Calculations on Sc5In4Ge [P4/mmm] ((110) in-plane biaxial strain of +1.5%) with r²SCAN yield a V/N of 22.0 Å³ per atom.
With GGA-PBEsol, we obtain for cubic CaSiO3 perovskite [Pm-3m] a V/N of 9.1 Å³ per atom. When CaSiO3 (P-1) is measured, the volume is 13.26 Å³/atom (diffraction).